First-principles data

C8H4Cl2N2 (C2/c), at 2 GPa / r2SCAN+D3(BJ)-ATM / mean atomic volume: 10.7 Å³ per atom [measured: C8H4Cl2N2 (C2/c) at ambient pressure: volume 12.25 Å³/atom (120 K, diffraction)]
SrMnGa2O6 (I41/a) / r2SCAN+U / mean atomic volume: 13.7 Å³ per atom
Hf2NbC2 (R-3m) / optB88-vdW / mean atomic volume: 14.3 Å³ per atom
post-perovskite MgGeO3 (Cmcm) / DFT-PBEsol / mean atomic volume: 9.2 Å³ per atom [measured: MgGeO3 (C2/c): volume 10.88 Å³/atom (293 K, diffraction)]
MgAg2SiSSe3 (Cm) / SevenNet-0+D3(BJ) (machine-learned potential) / mean atomic volume: 23.8 Å³ per atom
FeRhAu2 (P4mm) / DFT-r2SCAN / mean atomic volume: 15.5 Å³ per atom
Re6CN (P-6m2) / DFT-r2SCAN / mean atomic volume: 12.3 Å³ per atom
CsSn2Br5 (I4/mcm) / r2SCAN+rVV10 / mean atomic volume: 33.8 Å³ per atom [measured: volume 34.36 Å³/atom (diffraction)]
ScHfCu (C2/m) / DFT-r2SCAN / mean atomic volume: 18.9 Å³ per atom
rock-salt CaSe (Fm-3m) / DFT-r2SCAN / mean atomic volume: 26.1 Å³ per atom
RbNaCdTe2 (I-4m2) / TPSS / mean atomic volume: 36.1 Å³ per atom
Y3FeIn5 (P-62m) / DFT (LDA) (remark: not the ground state) / mean atomic volume: 22.0 Å³ per atom